DFT results

compound & symmetry & case & functional & remark & result & measured \\
\hline
AuPrSb$_2$ & #129 & (100) surface, AuPrSb2-terminated, with AuPrSb2 beneath & r2SCAN+rVV10 & - & tensile surface stress averaged over directions 0.4 N/m & - \\
Ru$_2$FeZrC & #123 & - & r2SCAN meta-GGA & - & interband ε2 (0.5 eV) 23; interband ε2 (0.75 eV) 19; interband ε2 (1 eV) 18; interband ε2 (1.25 eV) 15; interband ε2 (1.5 eV) 20; interband ε2 (2 eV) 27 & - \\
MnMg$_3$Rb$_4$F$_{12}$ & #229 & - & r2SCAN+U & - & energy above hull 2 meV/atom; density 4.19 g/cm³ & - \\
Ta$_7$YO$_{19}$ & #188 & - & r2SCAN meta-GGA & - & bulk modulus 202 GPa & - \\
VInO$_4$-I & - & electrons & HSE06 with spin–orbit coupling & - & Seebeck coefficient at 300 K (doping 1e+18 per cm³) -662 μV/K; Seebeck coefficient at 300 K (doping 1e+19 per cm³) -464 μV/K; Seebeck coefficient at 300 K (doping 1e+20 per cm³) -270 μV/K; Seebeck coefficient at 300 K (doping 1e+21 per cm³) -93 μV/K & - \\
ZnRhBa & #187 & - & r2SCAN meta-GGA & - & plasma frequency 4.05 eV; rms Fermi velocity 6.77 ×10⁵ m/s; resistivity times mean free path 20.4 ×10⁻¹⁶ Ω m²; lowest plasma frequency 2.46 eV; highest plasma frequency 4.64 eV; resistivity times mean free path along best axis 15.6 ×10⁻¹⁶ Ω m² & - \\
Ba$_4$NaB$_{10}$O$_{18}$ClF$_2$ & #14 & - & HSE06 hybrid DFT & - & calculated band gap 6.69 eV & - \\
Cu$_4$Ti$_2$Sc & #139 & - & r2SCAN meta-GGA & - & bulk modulus 131 GPa & - \\
2H-WS$_2$ & - & zinc interstitial defect & DD-RSH-CAM & further charges may be stable & transition level above valence band (+2/+1) 0.63 eV; transition level below conduction band (+2/+1) 0.98 eV; transition level above valence band (+1/0) 1.01 eV; transition level below conduction band (+1/0) 0.61 eV & - \\
AlY$_2$Ge$_3$ & #62 & (101) surface, Y-terminated, with Al and Ge beneath & r2SCAN meta-GGA & - & work function 3.57 eV & - \\
La$_2$ON & #166 & - & r2SCAN meta-GGA & - & bulk modulus 132 GPa & - \\
GaLaSr$_2$O$_5$ & #69 & vanadium-for-gallium substitution, Δμ at the growth limit of lowest defect ΔH$_f$ & r2SCAN with HSE06 band edges & - & formation energy with Fermi level in mid gap 0.58 eV & - \\
Lu4Zr3O12 & P-1 & electrons & HSE06 with spin–orbit coupling & - & Seebeck coefficient at 900 K (doping 1e+18 per cm³) -734 μV/K; Seebeck coefficient at 900 K (doping 1e+19 per cm³) -536 μV/K; Seebeck coefficient at 900 K (doping 1e+20 per cm³) -339 μV/K; Seebeck coefficient at 900 K (doping 1e+21 per cm³) -150 μV/K & - \\
BiRbCs$_2$Te$_3$ & #198 & temperature: 300 & Boltzmann equation in PET-MAD, on a structure that the potential relaxed and DFT didn't & - & mean width of the phonons, as a share of their frequency, at 300 K by the Boltzmann equation in a learned potential 9.59 % & - \\
Pa$_3$SiN$_6$ & #36 & - & r2SCAN shifted to the HSE06 gap & - & refractive index at long wavelengths 3.50; electronic permittivity 12.2; refractive index at 589 nm 2.74; birefringence at long wavelengths 0.454; birefringence at 589 nm 0.190; onset of direct absorption at 1 per μm 0.77 eV & - \\
Al$_4$CdO$_7$ & #15 & - & r2SCAN meta-GGA & - & rms displacement along one axis at 298 K (Cd) 0.081 Å; rms displacement along one axis at 298 K (Al) 0.071 Å; rms displacement along one axis at 298 K (O) 0.086 Å & - \\
Mg$_3$As$_2$ & #206 & magnesium self-interstitial & HSE06 hybrid DFT & further charges may be stable & transition level above valence band (+2/+1) 1.91 eV; transition level below conduction band (+2/+1) 0.14 eV; transition level above valence band (+1/0) 2.02 eV; transition level below conduction band (+1/0) 0.03 eV & - \\
hexagonal NbSe$_2$(0001) deposited on 6H SiC(0001)B & - & - & r2SCAN+rVV10 & this method failed a lab check: work of separation & work of separation 1.03 J/m² & - \\
Bi2YInO6 & Pc & -1.2% biaxial strain in the (001) plane & HSE06 hybrid DFT & - & calculated smallest direct gap 4.341 eV & - \\
VScLa$_2$S$_6$ & #14 & - & r2SCAN meta-GGA & may be too low, without LO-TO splitting & highest phonon frequency 371 cm-1 & - \\
rock-salt BaO & Fm-3m & no spin & r2SCAN meta-GGA & - & density 5.98 g/cm³; cohesive energy 5.20 eV/atom & BaO (Fm-3m): density 5.992 g/cm³, cohesive energy 983 kJ/mol (298 K, standard enthalpy of atomisation) \\
CdCuAs & #186 & - & HSE06 hybrid DFT & - & formation energy -0.11 eV per atom & - \\
NpBeBaS$_4$ & #11 & - & r2SCAN meta-GGA & - & electron mass (along b) 6.2 m_e; electron mass (at 21° from [10−1]) 26 m_e & - \\
Cu & #139 & - & CHGNet 0.3.0 (machine-learned potential) & - & volume 11.9 Å³ per atom & Cu (Fm-3m): volume 11.60 Å³/atom (diffraction) \\
Bi$_2$CaBa$_2$ & #36 & - & r2SCAN+rVV10 shifted to the HSE06 gap & - & refractive index at 589 nm (along a) 3.72; refractive index at 589 nm (along b) 3.87; refractive index at 589 nm (along c) 4.05 & - \\
Bi$_4$PtRh$_3$Sr$_2$ & #115 & - & r2SCAN+rVV10 & - & states at Fermi level with spin-orbit coupling 0.61 per eV per atom & - \\
Cd$_2$Ag$_2$I$_3$Cl$_3$ & #8 & - & DFT (PBEsol) & - & bulk modulus 22 GPa & - \\
Pt$_2$CoSe$_6$ & #12 & - & r2SCAN+rVV10 & - & unscreened plasma energy of free electrons 2.20 eV; least unscreened plasma energy over polarisations 1.49 eV; lowest plasmon 20.91 eV; sunlight absorbed by an opaque piece 56 %; daylight through a 10 nm film 26 %; width of hyperbolic range 0.00 eV & - \\
orthorhombic Bi$_2$Se$_3$ & #62 & non-spin-polarized & r2SCAN+rVV10 & - & density 7.65 g/cm³; cohesive energy 3.07 eV/atom & Bi2Se3 (R-3m): density 7.51 g/cm³ (298 K), cohesive energy 2.62 eV per atom (heats of formation) \\
Zn$_5$MgSe$_6$ & #146 & - & MACE-MPA-0 (machine-learned potential) & - & formation energy -0.81 eV per atom & - \\
cubic PbSe(111)/orthorhombic ZnSb(001) heterojunction & - & - & r2SCAN+rVV10 with HSE06 band edges & - & valence offset (film less substrate) 0.38 eV & - \\
InNb$_2$C MAX phase & - & - & r2SCAN meta-GGA & - & volume 15.8 Å³ per atom & - \\